DFT results

With PBEsol+DMFT, we obtain for Ni3Sn (No. 139) a Sommerfeld coefficient γ of 7.160 mJ/(mol K²). In the lab, Ni3Sn (P63/mmc) shows a Sommerfeld coefficient of 9 mJ/(mol K²) (from the heat capacity, on a polycrystal).
With PBEsol+DMFT, we obtain for LuScMn2Fe2C4 (No. 5) a Sommerfeld coefficient γ of 14.31 mJ/(mol K²).
With PBEsol+DMFT, we obtain for Hf2MnB2(101) surface (No. 127) (t_film = 4.4 Å) a Sommerfeld coefficient γ of 11.650 mJ/(mol K²).
Calculations on W3VSi2C6 (No. 156) with PBEsol+DMFT yield a Sommerfeld coefficient γ of 22.81 mJ/(mol K²).
Calculations on Mn3Pt (Pm-3m) with PBEsol+DMFT (remark: not the ground state) yield a Sommerfeld coefficient γ of 60.48 mJ/(mol K²).
With PBEsol+DMFT, we obtain for ScZrRuIn (No. 99) a Sommerfeld coefficient γ of 0.900 mJ/(mol K²).
With PBEsol+DMFT, we obtain for VS2 (No. 187) a Sommerfeld coefficient γ of 11.709 mJ/(mol K²).
With PBEsol+DMFT, we obtain for Co4Pt3(101) surface (No. 139) (t_film = 7.9 Å) a Sommerfeld coefficient γ of 187.74 mJ/(mol K²).
Calculations on Zr3Co3Zn2Hg (No. 38) (ε_biax = -4.5% in the (001) plane) with PBEsol+DMFT yield a Sommerfeld coefficient γ of 21.141 mJ/(mol K²).
Calculations on L12 Fe3Ge (-3% uniaxial deformation along [111], cell otherwise fixed) with PBEsol+DMFT yield a Sommerfeld coefficient γ of 123.08 mJ/(mol K²).
With PBEsol+DMFT, we obtain for RuAl2 (No. 139) a Sommerfeld coefficient γ of 0.648 mJ/(mol K²).
With PBEsol+DMFT, we obtain for the (110) surface of Ru2CoCuAl2 (P4/mmm) (6.1 Å film) a Sommerfeld coefficient γ of 29.718 mJ/(mol K²).